DFT results

1. C2H7N [P2_1/c]: r²SCAN+rVV10 volume 7.1 Å^3/atom; vs expt.: volume = 7.98 Å³/atom (150 K, diffraction)
2. Ag3AuIn8 [P422]: DFT-r2SCAN volume 22.4 Å^3/atom
3. Ir3CuAl4 [P4/mmm]: DFT-r2SCAN volume 13.3 Å^3/atom
4. WReS3Se [P3m1]: r²SCAN+D3(BJ) volume 18.3 Å^3/atom